Calculations on tetragonal CrCaLi2O4 in I-42m with HSE06 yield a theoretical least direct gap of 4.16 eV.
Calculations on triclinic PdBa2H2S10O34 in P-1 with r²SCAN shifted to the HSE06 gap yield a refractive index at 589 nm (at 47° from a) of 1.59, a refractive index at 589 nm (at 45° from a) of 1.64 and a refractive index at 589 nm (at 13° from b) of 1.64.
Calculations on Eu substituting for Ba in orthorhombic BaB2Se4 in Cccm with r²SCAN+rVV10 with HSE06 band edges yield a unpaired electrons (charge +1) of 6 and a unpaired electrons (charge 0) of 7.
Calculations on LaZrSbO6 in P-31c with r2SCAN yield a volume of 14.5 Å³ per atom.
Calculations on Al in place of Ge or Si at the interface of CoSi2(001) on Si0.5Ge0.5(001) (1.62×10¹⁴ per cm²) with r2SCAN (remark: an idealized interface; this method failed its lab check) yield a shift of the electron barrier (doped less clean) of 0.13 eV.
With r²SCAN + spin-orbit coupling, we obtain for electrons in orthorhombic potassium trisulfide in Cmc21 a Seebeck coefficient at 300 K (doping 1e+18 per cm³) of -491 μV/K, a Seebeck coefficient at 300 K (doping 1e+19 per cm³) of -296 μV/K, a Seebeck coefficient at 300 K (doping 1e+20 per cm³) of -124 μV/K and a Seebeck coefficient at 300 K (doping 1e+21 per cm³) of -29 μV/K.
With r²SCAN+rVV10 shifted to the HSE06 gap, we obtain for monoclinic Cd2SrBr6 in C2/m a refractive index at long wavelengths of 1.84, an electronic permittivity of 3.39, a refractive index at 589 nm of 1.89, a birefringence at long wavelengths of 0.078, a birefringence at 589 nm of 0.090 and a Abbe number of 24.
With r²SCAN+rVV10, we obtain for rhombohedral SnBi3Ag3Se8 in R-3m a reflectance (450 nm) of 60 %, a reflectance (550 nm) of 55 %, a reflectance (633 nm) of 51 % and a reflectance (650 nm) of 50 %.
Calculations on PbTiO3-type VZnBi2O6 with r²SCAN+U yield a distance to the next valence band of its spin of 0.50 eV.
With PBEsol, we obtain for tetragonal ZnLiPt in I4mm a resistivity times mean free path, ρλ (in the basal plane) of 14.70 10⁻¹⁶ Ω m² and a resistivity times mean free path, ρλ (along c) of 9.806 10⁻¹⁶ Ω m².
With r2SCAN, we obtain for tetragonal Rh4La2Ge3As in P-4m2 (remark: metallic, and in good metals electrons carry most of the heat) a bulk over shear modulus of 2.64, a longitudinal sound speed of 4.91 km/s, a transverse sound speed of 2.46 km/s, a mean sound speed of 2.76 km/s, a Debye temperature of 310 K and a minimum lattice thermal conductivity of 0.78 W/(m K).
With HSE06, we obtain for NaCl-type erbium bismuthide a undoped Seebeck coefficient (300 K) of -5 μV/K, a undoped Seebeck coefficient (600 K) of -10 μV/K and a undoped Seebeck coefficient (900 K) of -14 μV/K.
With rVV10, we obtain for CsLaP4O12 in P21 a volume of 16.6 Å³ per atom. Experiment gives CsLaP4O12 (P21) a volume of 16.23 Å³/atom (293 K, diffraction).
Calculations on orthorhombic Ba5B3O9Br in C2221 with r2SCAN yield a largest longitudinal e of 0.11 C/m², a largest longitudinal d of 3.0 pC/N, a largest shear d of 21.9 pC/N, a size of hydrostatic d of 0.0 pC/N, a largest longitudinal g of 27.7 mV m/N and a largest thickness coupling k2 of 0.1 %.
Calculations on rhombohedral Nb3Zr6C2N7 in R-3m with r2SCAN yield a density of 7.46 g/cm³, an energy above competing phases of 22 meV/atom, a cohesive energy of 7.25 eV/atom and a states at Fermi level of 0.24 per eV per atom.
With r²SCAN + spin-orbit coupling, we obtain for tetragonal OsRb2Cl4F2 in I4/mmm (remark: may be wrong, to judge by measurements) a magnetic anisotropy constant of -50.4 MJ/m³ and a magnetic anisotropy energy of -69 meV per magnetic atom.